According to lab measurements, TiBi12O20 (I23, Z = 2, 293 K, diffraction) has a unit-cell volume of 1062 Å³.
According to lab measurements, CoO (rock-salt, Fm-3m, Z = 4, high and intermediate temperatures, above 284 K) has a unit-cell volume of 77.31 Å³.
According to lab measurements, Mg3Bi2 (trigonal A-type rare earth oxide structure, P-3m1, Z = 1, powder XRD) has a unit-cell volume of 138.6 Å³.
According to lab measurements, VO2 (rutile, high-temperature, P42/mnm, 6 atoms per cell, 473 K) has a unit-cell volume of 59.36 Å³.
According to lab measurements, IrSbS (pyrite type, P213, Z = 4, 298 K, ordered) has a unit-cell volume of 219.9 Å³.
In the laboratory, RuO2 (Pa-3, 12 atoms per cell, time-of-flight neutron powder diffraction) shows a unit-cell volume of 114.7 Å³.
In the laboratory, H10C2N2O5 (P21212, 38 atoms per cell, diffraction) shows a unit-cell volume of 314 Å³.
According to lab measurements, AlMo3 (cP8, Pm-3n, Z = 2) has a unit-cell volume of 122 Å³.
In the laboratory, C5H5NCl (C2/c, Z = 8, 173 K, diffraction) shows a unit-cell volume of 1002 Å³.
In the laboratory, Ag3Yb5 (Cr5B3 type, I4/mcm, 32 atoms per cell, X-ray diffraction) shows a unit-cell volume of 938.6 Å³.
According to lab measurements, Cs3Fe2Cl9 (hexagonal, P63/mmc, Z = 2, 1.6 K, powder neutron diffraction) has a unit-cell volume of 787.1 Å³.
According to lab measurements, PoO2 (cubic, Fm-3m, 12 atoms per cell) has a unit-cell volume of 178.1 Å³.